First-principles data

Crystal & Space group & System & Functional & Remark & Result & lab value \\
\hline
PbSO₃ (lead sulfite) & #11 & - & DFT-HSE06 & - & calculated minimum vertical gap between the valence and conduction bands 4.44 eV; calculated E_g (with SOC) 3.88 eV; calculated spin-orbit-corrected direct band-gap energy 3.88 eV & - \\
LiCu₃S₂ & #72 & - & DFT-HSE06 & - & calculated minimum vertical gap between the valence and conduction bands 2.15 eV; calculated E_g (with SOC) 2.14 eV & - \\
Cd₃BeO₄ & #31 & - & DFT-HSE06 & - & calculated minimum vertical gap between the valence and conduction bands 1.84 eV & - \\
Sc₂SiTe₅ & #2 & - & r2SCAN+rVV10 & - & calculated minimum vertical gap between the valence and conduction bands 0.42 eV & - \\
YMnGaO5 & Pbam & - & DFT-HSE06 & - & calculated minimum vertical gap between the valence and conduction bands 3.88 eV & - \\
La₃O₂F₅ & #62 & - & DFT-HSE06 & - & calculated minimum vertical gap between the valence and conduction bands 7.02 eV; calculated E_g (with SOC) 6.98 eV & - \\
RbGaGeSe₃ & #63 & - & DFT-HSE06 & - & calculated minimum vertical gap between the valence and conduction bands 1.39 eV; calculated E_g (with SOC) 1.00 eV & - \\
half-Heusler DyNiSb & - & structure from r2SCAN relaxation & B3LYP & 4f levels left out & calculated minimum vertical gap between the valence and conduction bands 1.92 eV & - \\
Ag₂SnSeS₂ & #36 & - & DFT-HSE06 & - & calculated minimum vertical gap between the valence and conduction bands 1.04 eV; calculated E_g (with SOC) 1.04 eV; calculated spin-orbit-corrected direct band-gap energy 1.04 eV & - \\
C12H10N2O5Pb & Cc & - & r2SCAN+rVV10 & - & calculated minimum vertical gap between the valence and conduction bands 3.17 eV; calculated E_g (with SOC) 3.12 eV & - \\
trigonal GST & - & - & DFT-HSE06 & - & calculated minimum vertical gap between the valence and conduction bands 0.57 eV; calculated E_g (with SOC) 0.22 eV; calculated spin-orbit-corrected direct band-gap energy 0.22 eV & optical gap = 0.5 eV (hexagonal) \\
SrPa₂PuO₈ & #119 & - & DFT-r2SCAN & - & calculated minimum vertical gap between the valence and conduction bands 1.23 eV; calculated E_g (with SOC) 1.07 eV & - \\
Mg₂Sc₂Te₅ & #2 & - & DFT-r2SCAN & - & calculated minimum vertical gap between the valence and conduction bands 1.42 eV & - \\
bronze-phase titanium dioxide & - & - & DFT-HSE06 & - & calculated minimum vertical gap between the valence and conduction bands 4.58 eV; calculated E_g (with SOC) 4.38 eV & band gap = 3.0 eV (TiO2 (B), n-type); TiO2 (anatase, I41/amd): smallest direct gap = 3.98 eV (experiment quoted from earlier work) \\
C₆H₆Li₂O₆ & #12 & - & DFT-HSE06 & - & calculated minimum vertical gap between the valence and conduction bands 2.43 eV; calculated E_g (with SOC) 2.41 eV & - \\
K₂HgTiO₄ & #5 & - & DFT-HSE06 & - & calculated minimum vertical gap between the valence and conduction bands 4.65 eV; calculated E_g (with SOC) 3.81 eV; calculated spin-orbit-corrected direct band-gap energy 4.63 eV & - \\